tetragonal LuYPAsO8 [I-4m2, no. 119]
functional: hybrid DFT (HSE06)
theoretical band gap: 6.42 eV

tetragonal lithium lanthanum gallium selenide (Li2LaGaSe4) [I-42m, no. 121]
functional: hybrid DFT (HSE06)
theoretical band gap: 2.46 eV

potassium cobalt chloride (KCoCl3), (10-10)-oriented film, around 12 Å in thickness, indices relative to the ordered structure's axes, outermost K exchanged for Rb
functional: DFT (PBEsol)
theoretical band gap: 0.00 eV

trigonal tantalum selenide (Ta2Se) [P-3m1, no. 164]
functional: vdW-DF-cx
theoretical band gap: 0.00 eV
observed: Ta2Se (P4/nmm): band gap = 0 eV (a metal, no gap)

cubic Ca2PdAu intermetallic [Fm-3m, no. 225], +1% isotropic strain within the (110) plane
functional: hybrid DFT (HSE06)
theoretical band gap: 0.00 eV

L21 GaCo2Fe, -0.8% isotropic strain within the (001) plane
functional: PBEsol+DMFT
theoretical band gap: 0.00 eV
observed: unstrained GaCo2Fe (Fm-3m): band gap = 0 eV (metallic, no gap)

cubic lanthanum aluminum oxide (La6Al2O) [Fm-3m, no. 225]
functional: DFT (r2SCAN)
theoretical band gap: 0.00 eV

tetragonal ordered Cs0.5Rb0.5BrF [I4mm, no. 107], at a pressure of 2 GPa
functional: DFT (PBEsol)
theoretical band gap: 2.42 eV

rhombohedral chromium zirconium iodide (CrZr6I12) [R-3, no. 148]
functional: hybrid DFT (HSE06)
theoretical band gap: 1.59 eV

hexagonal VNbCN [P-6m2, no. 187]
functional: hybrid DFT (HSE06)
theoretical band gap: 0.00 eV

tetragonal BaMg9Cd2 intermetallic [I4_1/amd, no. 141]
functional: DFT (r2SCAN)
theoretical band gap: 0.00 eV

monoclinic ordered Ga0.625Al0.375As [Cm, no. 8], at a pressure of 2 GPa
functional: TASK
theoretical band gap: 1.99 eV

triclinic Al7P4SbAs2 [P1, no. 1]
functional: hybrid DFT (HSE06)
theoretical band gap: 2.04 eV

monoclinic HgAg2Cl2Br2 [C2, no. 5]
functional: GW (G0W0@r2SCAN)
theoretical band gap: 2.95 eV

orthorhombic Sr9Mg4AgBi9 intermetallic [Pmc2_1, no. 26]
functional: hybrid DFT (HSE06)
theoretical band gap: 0.61 eV

Na6(PF6)F6 [P-1]
functional: DFT (r2SCAN)
theoretical band gap: 0.82 eV

LiMgAlF6 [P321]
functional: hybrid DFT (HSE06)
theoretical band gap: 10.38 eV

cubic cobalt palladium sulfide (Co2PdS4) [Fd-3m, no. 227]
functional: hybrid DFT (HSE06)
theoretical band gap: 0.00 eV

orthorhombic Hf2ZrGa3 intermetallic [Cmmm, no. 65]
functional: HISS
theoretical band gap: 0.00 eV

tetragonal indium tin telluride (InSn2Te4) [I-42d, no. 122]
functional: DFT (r2SCAN)
theoretical band gap: 0.00 eV

orthorhombic strontium europium aluminum oxide (SrEuAl3O7) [Cmm2, no. 35]
functional: hybrid DFT (HSE06)
theoretical band gap: 3.17 eV

monoclinic platinum copper telluride (PtCuTe4) [P2/m, no. 10]
functional: hybrid DFT (HSE06)
theoretical band gap: 0.00 eV

monoclinic C3H3NOS2 [P2_1/c, no. 14]
functional: hybrid DFT (HSE06)
theoretical band gap: 3.43 eV

LiBa3Tc2O9 [P-3m1]
functional: DFT (r2SCAN)
theoretical band gap: 0.00 eV

rhombohedral barium thallium niobium oxide (Ba2TlNbO6) [R-3, no. 148]
functional: hybrid DFT (HSE06)
theoretical band gap: 3.70 eV

monoclinic MoCs2Br4Cl2 [C2/m, no. 12]
functional: hybrid DFT (HSE06)
theoretical band gap: 1.28 eV

orthorhombic rubidium gold arsenide (RbAu2As) [Cmcm, no. 63]
functional: hybrid DFT (HSE06)
theoretical band gap: 1.42 eV

RbKAu2Se2 [P-3m1], on the lattice of RbKAg2Se2
functional: DFT (PBEsol)
theoretical band gap: 0.00 eV

rhombohedral C12H36I4O6S6Zn [R-3, no. 148]
functional: hybrid DFT (HSE06)
theoretical band gap: 2.49 eV

tetragonal Ca2NaAsO [P4/mmm, no. 123]
functional: hybrid DFT (HSE06)
theoretical band gap: 1.67 eV

monoclinic potassium lithium thorium sulfide (K2Li2ThS4) [C2/m, no. 12]
functional: hybrid DFT (HSE06)
theoretical band gap: 3.49 eV

BaIn2O4 [Pnma]
functional: hybrid DFT (HSE06)
theoretical band gap: 3.36 eV
observed: BaIn2O4 (monoclinic, P21/c): band gap = 2.8 eV (powder, diffuse reflectance)